First-principles data

Experimentally, ZrO2 (P21/c) has a volume of 11.88 Å³/atom (diffraction). We ran first-order quasi-harmonic phonons in HSE06 (with r2SCAN's k-mesh correction) on orthorhombic-I ZrO2 (Pbca) and found that its volume at 300 K with vibrations by HSE06 is 11.81 Å³ per atom and its share of the positive part of the expansion at 300 K that modes with a negative Grüneisen parameter cancel, by HSE06 is 1 %.